r2SCAN meta-GGA gives Ca7MgPd in F-43m a formation energy of -0.14 eV per atom. r2SCAN+U gives CoLaO3 in C2/c a formation energy of -2.49 eV per atom. Experiment gives CoLaO3 (R-3c) a formation enthalpy of -1232 kJ/mol (powder, 298.15 K, acid solution calorimetry). r2SCAN meta-GGA predicts that a randomly substituted solid solution of Gd0.625Y0.375TaO4 in C2/c has a formation energy of -3.53 eV per atom. PET-OMat-S (machine-learned potential) predicts that Al5CoRh2W2 in P1 (P1 configuration) has a formation energy of -0.45 eV per atom. r2SCAN+rVV10 gives LaNbS3 in Pnma a formation energy of -1.82 eV per atom. r2SCAN+rVV10 gives ordered Ge0.25Si0.75 in P-4m2 a formation energy of 0.01 eV per atom. SCAN+rVV10 predicts that ordered GaP0.5Sb0.5 in P3m1 (remark: doubtful: it includes the strain energy of another functional's geometry) has a formation energy of -0.19 eV per atom. r2SCAN meta-GGA gives RbLa9Ir4O24 in I4/m a formation energy of -2.64 eV per atom. rev-vdW-DF2 gives ordered In0.8Ga0.2As in I-4 a formation energy of -0.21 eV per atom. r2SCAN meta-GGA predicts that Al4Ga3Ti2 in C2/m has a formation energy of -0.31 eV per atom. r2SCAN+U gives F6FeFrV in Imma a formation energy of -3.00 eV per atom. r2SCAN meta-GGA predicts that LaMnSe3 in Pnma has a formation energy of -1.55 eV per atom. HSE06 hybrid DFT gives Be2Cd3Se4Te in Imm2 a formation energy of -0.70 eV per atom. RPBE gives Ba3NiO9Ta2 in P-3m1 a formation energy of -2.54 eV per atom. r2SCAN+U predicts that AmGe2VO7 in C2 has a formation energy of -2.37 eV per atom. r2SCAN meta-GGA gives Cu2GeSSe2 in Cmc2_1 a formation energy of -0.31 eV per atom. DFT (PBEsol) predicts that Cu2GaTe4Zn in I-4 has a formation energy of -0.22 eV per atom. r2SCAN meta-GGA gives HO5ScSr4 in R-3m a formation energy of -2.80 eV per atom. r2SCAN meta-GGA predicts that Ga2In3Sn4 in C2/c has a formation energy of 0.10 eV per atom. r2SCAN meta-GGA predicts that hexagonal Laves phase Be2Fe has a formation energy of -0.23 eV per atom. r2SCAN+U gives CsF6U in R-3 a formation energy of -3.68 eV per atom. As measured, it has a formation enthalpy of -2739 kJ/mol (298.15 K, solution calorimetry). r2SCAN meta-GGA gives a randomly substituted solid solution of Al0.933Mn0.067As in F-43m a formation energy of -0.58 eV per atom. r2SCAN+rVV10 gives Ba2Pa(SH)S4 in Cmc21 a formation energy of -1.87 eV per atom. r2SCAN meta-GGA gives C3Nb2Sn3Y4 in C2/c a formation energy of -0.66 eV per atom. HSE06 hybrid DFT gives Ag2GeMgSe4 in I-42m a formation energy of -0.56 eV per atom. DFT (PBEsol) predicts that ordered Hf2Zr1.5Ti1.5Rh in R-3m (superlattice, 1/1 stacking) has a formation energy of -0.26 eV per atom. r2SCAN meta-GGA gives La2W2C3 in C2/m a formation energy of -0.24 eV per atom. r2SCAN meta-GGA gives Ba3Ga2GeSi in Imm2 a formation energy of -0.62 eV per atom. r2SCAN+rVV10 predicts that LaSbTe3 in R3m has a formation energy of -0.90 eV per atom. r2SCAN meta-GGA gives As4C2Ge in Pn-3m a formation energy of 1.63 eV per atom. r2SCAN meta-GGA gives Sc2Mg3Co3 in R-3m a formation energy of -0.04 eV per atom. r2SCAN meta-GGA gives La3In4Si in I4/mcm a formation energy of -0.67 eV per atom.